Q: What does DFT (PBEsol) give for Mo3Ru4Al in Cmmm?
A: The calculated bandgap is 0.00 eV.

Q: What does hybrid DFT (HSE06) give for Be2Mg2Se3Te in R3m (-2% uniaxial strain along [1-100])?
A: The calculated bandgap is 1.80 eV.

Task: estimate the WC result for TiSn2O6 in P-31m.
Answer: calculated bandgap 2.28 eV

Q: What does hybrid DFT (HSE06) give for Sb2AsS2 in C2/m?
A: The calculated bandgap is 0.64 eV.

Q: What does HSEsol give for Mg2AlBiO6 in R3?
A: The calculated bandgap is 3.18 eV.

Q: What does hybrid DFT (HSE06) give for AuTaF6 in R-3?
A: The calculated bandgap is 3.69 eV.

Q: What does hybrid DFT (HSE06) give for AgSnO(AsO4) in C2/c?
A: The calculated bandgap is 2.30 eV.

Q: What does hybrid DFT (HSE06) give for C4H10Cl2N6O4Zn in P21/c?
A: The calculated bandgap is 6.17 eV.

Task: estimate the hybrid DFT (HSE06) result for CuFe(NO)(CN)5 in I4mm.
Answer: calculated bandgap 3.93 eV

Task: estimate the hybrid DFT (HSE06) result for Tl2BaPuCl8 in P2/m.
Answer: calculated bandgap 0.91 eV

Q: What does hybrid DFT (HSE06) give for Mn2TaO5 in Cmcm?
A: The calculated bandgap is 0.00 eV.

Q: What does DFT (PBEsol) give for Sc2InGaN4 in Cmmm?
A: The calculated bandgap is 0.62 eV.

Q: What does GW (G₀W₀@r²SCAN) give for LiYO2 in R-3m?
A: The calculated bandgap is 5.59 eV.

Task: estimate the DFT (r2SCAN) result for AuAsO4 in C2/c (on the lattice of AuPO4).
Answer: calculated bandgap 2.37 eV

Q: What does DFT (PBEsol) give for the (110) surface of Heusler Rh2CuSn in Fm-3m (4.3 Å film)?
A: The calculated bandgap is 0.00 eV.

Q: What does vdW-DF3-opt1 give for 1T-hafnium(IV) selenide in P-3m1?
A: The calculated bandgap is 0.36 eV.
Experimentally, HfSe2 (P-3m1) has a band gap of 1.13 eV (CdI2 type, indirect, optical absorption).

Task: estimate the DFT (r2SCAN) result for La2MgPd4Sn3 in P-4m2.
Answer: calculated bandgap 0.00 eV

Q: What does hybrid DFT (HSE06) give for trirutile-type magnesium ditantalate?
A: The calculated bandgap is 4.44 eV.
When MgTa2O6 (P42/mnm) is measured, the optical gap is 4.28 eV (at an unstated temperature, from the absorption edge in transmission, on a single crystal).

Task: estimate the HSE06 with spin-orbit coupling result for La3LuSe6 in Pnnm (on the r2SCAN+rVV10 structure).
Answer: calculated bandgap 0.92 eV
In the lab, La3LuSe6 (Pnnm) shows a band gap of 1.26 eV (powder, diffuse reflectance).

Task: estimate the hybrid DFT (HSE06) result for dichromium trisulfide (Cr2S3) in P-31c.
Answer: calculated bandgap 1.38 eV
As measured, Cr2S3 (phase not stated) has a band gap of 0.9 eV (n-type).

Task: estimate the hybrid DFT (HSE06) result for Rb3Mn2GeCl9 in P-3m1.
Answer: calculated bandgap 3.79 eV

Task: estimate the AM05 result for Ni4Sn5Ge3 in P-43m.
Answer: calculated bandgap 0.00 eV

Q: What does PBEsol+D3(BJ) give for In5P3S3 in Pmm2?
A: The calculated bandgap is 0.65 eV.

Task: estimate the hybrid DFT (HSE06) result for a (0001) film of Pt2In3 (about 11 Å thick, with Ga for the outermost In).
Answer: calculated bandgap 0.00 eV

Task: estimate the hybrid DFT (HSE06) result for Cs4NaHf3H2F19 in P21/m.
Answer: calculated bandgap 9.17 eV

Task: estimate the HSEsol result for Ba4In2Te2S5 in P4/mbm.
Answer: calculated bandgap 2.90 eV

Task: estimate the DFT (r2SCAN) result for Ti3O in P-31c.
Answer: calculated bandgap 0.00 eV

Task: estimate the hybrid DFT (HSE06) result for K3Ge2Nb3O13 in P-62m.
Answer: calculated bandgap 3.96 eV

Q: What does hybrid DFT (HSE06) give for CsKTlSb in Amm2?
A: The calculated bandgap is 0.65 eV.

Q: What does hybrid DFT (HSE06) give for BaSnCuSe3 in P21/m (+2% biaxial strain in the (010) plane, other dimensions held)?
A: The calculated bandgap is 0.00 eV.

Task: estimate the HSEsol result for InCu4Sn in F-43m.
Answer: calculated bandgap 0.00 eV

Q: What does r²SCAN+SOC give for V2Mo in I4/mmm?
A: The calculated bandgap is 0.00 eV.